DFT results

Q: What does r2SCAN meta-GGA give for TlPO4 [Cmcm]?
A: The electronic permittivity is 3.66, the refractive index is 1.91, the birefringence is 0.073, the reflectance below the gap is 0.098, the electronic polarisability is 8.84 Å³ per formula unit and the highest polar longitudinal frequency is 1139 cm-1.

Q: What does HSE06 hybrid DFT give for BaGa<sub>2</sub>As<sub>2</sub>O<sub>7</sub> [R32]?
A: The electronic permittivity is 2.93, the refractive index is 1.71, the birefringence is 0.088, the reflectance below the gap is 0.069 and the electronic polarisability is 19.4 Å³ per formula unit.

Q: What does HSE06 hybrid DFT give for Nd<sub>3</sub>UO<sub>6</sub>Cl<sub>3</sub> [P6<sub>3</sub>/m]?
A: The electronic permittivity is 4.40, the refractive index is 2.10, the birefringence is 0.044, the reflectance below the gap is 0.125 and the electronic polarisability is 27.0 Å³ per formula unit.

As measured, CsCl (Pm-3m) has an electronic permittivity of 2.6.
Q: What does r2SCAN+rVV10 with independent particles and r2SCAN+rVV10's gap give for B2 CsCl (r2SCAN+rVV10 optimized structure)?
A: The electronic permittivity is 2.99.

Task: estimate the r2SCAN meta-GGA result for Y<sub>3</sub>ONS<sub>2</sub> [C2/m].
Answer: electronic permittivity 5.46, ionic permittivity 8.58, refractive index 2.34, birefringence 0.059, reflectance below the gap 0.161 and electronic polarisability 19.4 Å³ per formula unit

Q: What does HSE06 hybrid DFT give for K<sub>3</sub>AsS<sub>3</sub> [P2<sub>1</sub>3]?
A: The electronic permittivity is 3.40, the refractive index is 1.84, the birefringence is 0.000, the reflectance below the gap is 0.088 and the electronic polarisability is 21.3 Å³ per formula unit.

Task: estimate the r2SCAN and r2SCAN+rVV10 result for I-Cu<sub>2</sub>WSe<sub>4</sub>.
Answer: electronic permittivity 7.29, ionic permittivity 0.33, refractive index 2.70, birefringence 0.373, reflectance below the gap 0.211 and electronic polarisability 26.6 Å³ per formula unit

Task: estimate the HSE06 hybrid DFT result for BaLa<sub>2</sub>CoS<sub>5</sub> [I4/mcm].
Answer: electronic permittivity 6.27, refractive index 2.50, birefringence 0.029, reflectance below the gap 0.184 and electronic polarisability 33.0 Å³ per formula unit

Task: estimate the r2SCAN meta-GGA result for Ca<sub>3</sub>Al<sub>2</sub>P<sub>4</sub> [Pnnm].
Answer: electronic permittivity 7.59, ionic permittivity 6.54, refractive index 2.75, birefringence 0.094, reflectance below the gap 0.218 and electronic polarisability 32.9 Å³ per formula unit

Q: What does r2SCANh give for AlGeO3 [P-31m]?
A: The electronic permittivity is 3.20, the lowest optical vibration at Γ is 205 cm⁻¹ and the highest vibration at Γ, with the longitudinal shift is 871 cm⁻¹.

Task: estimate the r2SCAN and r2SCAN+rVV10 result for K<sub>2</sub>SnBr<sub>6</sub> [P4/mnc] (remark: has imaginary modes).
Answer: electronic permittivity 3.42, ionic permittivity 4.83, refractive index 1.85, birefringence 0.038, reflectance below the gap 0.089 and electronic polarisability 30.4 Å³ per formula unit

Task: estimate the r2SCAN+U and HSE06 result for CrSbF<sub>4</sub> [Pmn2<sub>1</sub>].
Answer: electronic permittivity 4.07, ionic permittivity 4.82, refractive index 2.02, birefringence 0.511, reflectance below the gap 0.114 and electronic polarisability 12.3 Å³ per formula unit

Q: What does HSE06 hybrid DFT give for Zn<sub>2</sub>GeSiN<sub>4</sub> [I-42m]?
A: The electronic permittivity is 4.93, the refractive index is 2.22, the birefringence is 0.001, the reflectance below the gap is 0.144 and the electronic polarisability is 11.6 Å³ per formula unit.

Task: estimate the HSE06 hybrid DFT result for SbO(AsO4) [P212121].
Answer: electronic permittivity 3.00, refractive index 1.73, birefringence 0.048, reflectance below the gap 0.072 and electronic polarisability 9.53 Å³ per formula unit

Task: estimate the r2SCAN meta-GGA result for Ba<sub>2</sub>CaPd<sub>3</sub>O<sub>6</sub> [Fmmm].
Answer: electronic permittivity 5.24, refractive index 2.29, birefringence 0.253, reflectance below the gap 0.154, electronic polarisability 26.4 Å³ per formula unit and highest polar longitudinal frequency 591 cm-1

Q: What does r2SCAN+U and HSE06 give for LiVO2 [C2/m]?
A: The electronic permittivity is 4.41, the ionic permittivity is 9.46, the refractive index is 2.10, the birefringence is 0.471, the reflectance below the gap is 0.126 and the electronic polarisability is 4.54 Å³ per formula unit.